DFT results

Task: estimate the PET-OMAD-S (machine-learned potential) result for TaNbIr6 (space group Fm-3m).
Answer: VRH shear modulus G 198.2 GPa, polycrystalline Young's modulus (Hill) 491.1 GPa, ω<sub>max</sub>(Γ) of the simulation cell 195.0 cm⁻¹, mixing energy relative to TaIr<sub>3</sub> and NbIr<sub>3</sub> in the Pm-3m structure 0.427 meV atom⁻¹, Voigt-Reuss-Hill Poisson ratio ν<sub>VRH</sub> 0.239 and longitudinal sound velocity v<sub>l</sub> (polycrystalline) 5.343 km s⁻¹

Task: estimate the DD-r²SCANH with spin-orbit coupling result for cubic SnBa<sub>2</sub>GeO<sub>6</sub> (space group Fm-3m, #225).
Answer: smallest vertical gap relative to the band gap E<sub>g</sub>, both from DD-r2SCANH 0.00 eV

Task: estimate the DFT (PBEsol) result for zincblende aluminium antimonide.
Answer: atomic volume 29.2 Å3/atom
Experimentally, it has a volume of 28.86 Å³/atom (diffraction).

Q: What does DFT (PBEsol) give for wurtzite gallium mononitride (space group P6<sub>3</sub>mc, #186) (-0.8% isotropic strain within the (11-20) plane) (remark: doubtful)?
A: The mean biaxial stress (tension positive) is -3.373 GPa.

Q: What does r2SCAN meta-GGA give for monoclinic lithium scandium tetrafluoride (LiScF<sub>4</sub>) (space group P2/c, #13)?
A: The density ρ is 3.16 g/cm³ and the cohesive energy of the solid is 5.40 eV atom⁻¹.

Task: estimate the DFT (PBEsol) result for hcp elemental cadmium (remark: doubtful: the k-mesh, or the interpolation on it, may be too coarse).
Answer: phonon contribution to the basal-plane electrical resistivity at room temperature 8.380 micro-ohm cm, phonon-limited resistivity along the c axis at room temperature 7.830 micro-ohm cm, λ 0.455 and electron mean free path (EMFP) at room temperature 14.47 nm
Experiment gives it a resistivity of 6.9 μΩ cm (in the basal plane, heading says room temperature, text says near 0 C), a resistivity of 7.79 μΩ cm (hcp, along c, 298 K) and an electron–phonon coupling constant of 0.4.

Q: What does PET-MAD-S 1.6+D3(BJ) (machine-learned potential) give for a 2D form of monoclinic SnGeS<sub>2</sub>Se<sub>2</sub> (space group Pm, #6) (thickness of 3 layers)?
A: The cleaving energy is 0.37 J m-2.

Q: What does r²SCAN+rVV10 give for monoclinic dialuminium titanium pentaoxide (Al<sub>2</sub>TiO<sub>5</sub>) (space group Cc, #9)?
A: The density ρ is 4.07 g/cm³, the energy relative to competing phases is 21 meV atom⁻¹ and the cohesive energy of the solid is 6.68 eV atom⁻¹.
Experiment gives Al2TiO5 (α, orthorhombic) a density of 3.68 g/cm³.

Task: estimate the HSEsol result for orthorhombic barium lead chloride BaPb<sub>2</sub>Cl<sub>6</sub> (space group Pnma, #62).
Answer: atomic volume 26.6 Å3/atom

Q: What does PBE+D3(BJ) give for a 2D form of monoclinic Hf<sub>3</sub>SSe<sub>5</sub> (space group Cm, #8) (thickness of 2 layers)?
A: The cleaving energy is 0.45 J m-2.

Task: estimate the r²SCAN+U result for monoclinic tantalum molybdenum oxide TaMo<sub>2</sub>O<sub>6</sub> (space group Pc, #7).
Answer: net magnetic moment μ 0.00 μB/atom

Task: estimate the r²SCAN, with polar phonons by Feynman's polaron result for tetragonal Bi<sub>2</sub>YO<sub>4</sub>I (space group P4/mmm, #123).
Answer: Fröhlich polaron mass for electrons 0.289 m₀

Q: What does Boltzmann equation in r²SCAN give for tetragonal GaCuGe<sub>2</sub>P<sub>4</sub> (space group P-42c, #112)?
A: The directionally averaged lattice contribution to the thermal conductivity at room temperature (DFT, r2SCAN) is 52.6 W/(m·K).

Q: What does r2SCAN meta-GGA give for tetragonal TiTa<sub>7</sub> intermetallic (space group I4/mmm, #139)?
A: The largest local moment is 0.63 μB, the saturation magnetic polarisation J<sub>s</sub> is 0.00 T, the abs(P(E<sub>F</sub>)) is 0.0 % and the FM stabilisation energy against the most favourable competing order is -3 meV per magnetic atom.

Q: What does r²SCAN+rVV10 give for monoclinic BiCaO<sub>2</sub>Br (space group P2<sub>1</sub>/m, #11)?
A: The E<sub>form</sub> is -2.16 eV atom⁻¹.

Q: What does r²SCAN+rVV10 give for Sr2AlNbO6 (space group Fm-3m)?
A: The net magnetic moment μ is 0.00 μB/atom.